For cobalt (Co), the atomic electron affinity is 0.66 eV. The measured atomic electron affinity of phosphorus (P) is 0.75 eV.